First-principles data

[r2SCAN meta-GGA] SrIr4Ga2Ge4 (space group #121): field gradient Vzz (Sr) = 7.56 ×10²¹ V/m², field gradient's asymmetry (Sr) = 0.00, quadrupole coupling size (Sr) = 55.7 MHz, highest NQR line (Sr) = 9.29 MHz, field gradient Vzz (Ga) = -11.8 ×10²¹ V/m², field gradient's asymmetry (Ga) = 0.69
[r2SCAN meta-GGA] VMo2 (space group #63): energy of formation = -0.1 eV per atom
[DFT (PBEsol)] MgGeBi2 (space group I-42d): volume = 34 Å³ per atom
[r2SCAN meta-GGA] tetragonal Ta5Si3, at 300 K: cubic forces at classical thermal displacements percent of harmonic = 11, four phonon percent of heat carrying phonons scattering = 4, tunnelling percent of conductivity = 1
[r2SCAN + SOC] SrCa2BN3 (space group P4/mmm), electrons (remark: The undoped crystal's own electrons and holes change the coefficient by 10 μV/K or more up to 10¹⁸ per cm³ at 600 K and up to 10¹⁹ at 900 K, and the second set's often at heavier doping and lower temperature too. Those values hang on the gap, and on giving electrons and holes the same relaxation time. r2SCAN usually makes a gap too narrow. HSE06 gives these bands a gap of 0.87 eV): Seebeck coefficient at 300 K (doping 1e+18 per cm³) = -375 μV/K, Seebeck coefficient at 300 K (doping 1e+19 per cm³) = -188 μV/K, Seebeck coefficient at 300 K (doping 1e+20 per cm³) = -57 μV/K
[r2SCAN meta-GGA] Y2Pd2Cu (space group #71): bulk modulus = 101 GPa
[r2SCAN+rVV10 with HSE06 band edges] Ga2Te5 (space group I4/m), As on Te's site, site 8h at 0.19 0.33 0, in the growth that favours it most: formation energy with Fermi level in mid gap = 0.45 eV
[r2SCAN+rVV10] CsLi2SbI6 (space group #148): mean electron mass = 2.60 electron masses
[r2SCAN+U] βII-Li2MnSiO4: elastic constant (C44) = 37.3 GPa, elastic constant (C55) = 50.8 GPa, elastic constant (C66) = 50.2 GPa
[r2SCAN shifted to the HSE06 gap] YZnPO (space group #129): refractive index at long wavelengths = 2.84, electronic permittivity = 8.07, refractive index at 589 nm = 3.09, birefringence at long wavelengths = 0.177, birefringence at 589 nm = 0.259, onset of direct absorption at 1 per μm = 3.19 eV
[PET-MAD-S 1.6 (machine-learned potential)] In2Al3As3P2 (space group #44): bulk modulus = 67 GPa
[r2SCAN meta-GGA] SrCa2Ti2O7 (space group #36): density = 4.25 g/cm³, cohesive energy = 6.34 eV/atom
[r2SCAN+rVV10] ordered Cd0.5Zn0.5Se (space group #115): elastic constant (C11) = 93.4 GPa, elastic constant (C12) = 33.3 GPa, elastic constant (C13) = 52.6 GPa, elastic constant (C33) = 80.0 GPa, elastic constant (C44) = 28.0 GPa, elastic constant (C66) = 11.7 GPa
[r2SCAN meta-GGA] ScMgPd (space group #189) (remark: metallic, and in good metals electrons carry most of the heat): bulk over shear modulus = 5.19, longitudinal sound speed = 4.62 km/s, transverse sound speed = 1.81 km/s, mean sound speed = 2.05 km/s, Debye temperature = 228 K, minimum lattice thermal conductivity = 0.64 W/(m K)
[HSE06 hybrid DFT] Cu2WS4 (space group I-42m): theoretical layer band gap = 2.53 eV
[PET-OMat-S (machine-learned potential)] Ni4AlGaSi2Ge4 (space group #1), 1 + 1 superlattice: bulk modulus = 128 GPa
[anisotropic Eliashberg theory in r2SCAN] Na4Cl (space group R-3m): superconducting temperature by anisotropic Eliashberg theory in r2SCAN = 0.0 K
[r2SCAN0] rock-salt VN (space group Fm-3m): isotropic shear modulus = 211 GPa, isotropic Young's modulus = 503 GPa, isotropic Poisson's ratio = 0.193, elastic constant C11 = 648 GPa, elastic constant C12 = 85.7 GPa, elastic constant C13 = 85.7 GPa [observed: shear modulus 142 GPa (NaCl type), Young's modulus 380 GPa (cubic, 298 K); VN (Fm-3m): Poisson's ratio 0.256 (film, VRH average of measured elastic constants), C12 135 GPa (film, line-focus acoustic microscopy); VN (cubic, Fm-3m): C11 530 GPa (epitaxial single-crystal film on MgO(001), 1.2 um thick, SAW velocity directional variation)]
[r2SCAN meta-GGA] ordered HfGa0.5Al0.5 (space group #38): colour CIELAB (L*) = 74, colour CIELAB (a*) = 0.00, colour CIELAB (b*) = 3, colour CIELAB (C*) = 3
[HSE06 hybrid DFT] Ca3VCl8 (space group R-3m): theoretical band gap = 4.3 eV
[r2SCAN meta-GGA] Y2PtAl6Si4 (space group #166): absorption of a small sphere in water (400 to 700 nm) = 13 μm²/μm³, absorption of a small sphere in water (700 to 1350 nm) = 5.7 μm²/μm³
[DFT (PBEsol)] ordered In0.8Ga0.2N (space group #166): shear modulus (Hill average) = 87.23 GPa, Young's modulus (Hill average) = 226.2 GPa, elastic constant C11 = 302.7 GPa, elastic constant C12 = 154.7 GPa, elastic constant C13 = 96.28 GPa
[r2SCAN+rVV10] C16H14O6 (space group Pba2): hole mass (along b) = 9.2 m_e, hole mass (along a) = 14 m_e, hole mass (along c) = 14 m_e
[r2SCAN+U] NaSnMoF6 (space group #163): sizes of spin moments (with spin-orbit coupling, Mo) = 1.76 μB, net spin moment (with spin-orbit coupling) = 3.00 μB per formula unit